Computed values

compound  space group  case  functional  remark  result  measured
AgHoSrTe3  P21/m, no. 11  -  r2SCAN+rVV10 shifted to the HSE06 gap  4f levels left out  calculated offset of the absorption onset above the band gap 0.56 eV; direct-transition absorption onset at α = 10 × 10⁴ cm⁻¹ 2.86 eV; optical absorption coefficient for vertical transitions at a wavelength of 589 nm 1.6 per μm; photovoltaic efficiency limit of a 0.5 μm film from direct optical transitions 17.3 %  -
RhAgF6  P21/c, no. 14  -  r2SCAN shifted to the HSE06 gap  -  zero-frequency electronic refractive index 2.68; optical permittivity ε_opt 7.20; long-wavelength birefringence 0.809; Δn(589 nm) 1.051; direct-transition absorption onset at α = 1 × 10⁴ cm⁻¹ 1.54 eV; calculated offset of the absorption onset above the band gap 0.00 eV  -
orthorhombic antiperovskite Ca3SiO  Pnma, no. 62  ε_[100] = -0.75%, uniaxial  MACE-MPA-0 (machine-learned potential)  -  V/N 21 Å^3/atom  unstrained Ca3SiO (Pnma): volume = 20.98 Å³/atom (diffraction)
Pt5InP  P4/mmm  (101) surface, ending in half a plane of Pt over Pt and Pt  r2SCAN  -  isotropic part of the surface stress tensor (positive for tension) 0.1 N/m  -
Ga2GeS  I-42d, no. 122  -  r2SCAN+SOC  The undoped crystal's own electrons and holes change the coefficient by 10 μV/K or more up to 10¹⁸ per cm³ at 900 K, and the second set's often at heavier doping and lower temperature too. Those values hang on the gap, and on giving electrons and holes the same relaxation time. r2SCAN usually makes a gap too narrow. HSE06 gives these bands a gap of 1.54 eV  thermopower of the undoped material at 900 K assuming DOS-proportional scattering -587 μV K⁻¹  -
VMn2Ge  Fm-3m, no. 225  -  r2SCAN  -  bulk elastic modulus 109 GPa  -
Ru2Si on Si(001), with segregated Er  -  -  r2SCAN with HSE06 band edges  this method failed its lab check; 4f levels left out  Schottky barrier height for electrons 0.55 eV; Schottky barrier height for holes 0.56 eV  -
Nb2Ca2O7  P21, no. 4  -  HSE06  -  optical permittivity ε_opt 4.18; refractive index n 2.04; linear birefringence 0.098; reflectivity below the band gap 0.118; electronic polarisability 17.2 Å³ per formula unit  refractive index = 1.97 (single crystal, least principal value)
MgVBr4  P2/m  -  r2SCAN+U+rVV10  -  average spin moment ms per V site including the moments it induces 3 μB  -
Sn3In3Ir4  P2/m, no. 10  -  PBEsol  -  DOS near EF (about ±0.2 eV) 0.393 states/eV per atom; G_VRH 51.92 GPa; VRH Young's modulus 139.8 GPa; Poisson's ratio (Hill) 0.346; isotropic aggregate VP 4.174 km/s; vt (polycrystal) 2.026 km/s  -
Ir4Ca3Ge4  I-43m, no. 217  neutral B_i center, vs. pure elements, 33 atoms/cell  r2SCAN  -  defect formation energy 0.8 eV  -
CuNi5Si3  P63/mcm, no. 193  -  r2SCAN  -  Ni 3d partial density of states at the Fermi level per eV per Ni atom 0.46; Cu 3d partial density of states at the Fermi level per eV per Cu atom 0.084; Si 3p partial density of states at the Fermi level per eV per Si atom 0.24  -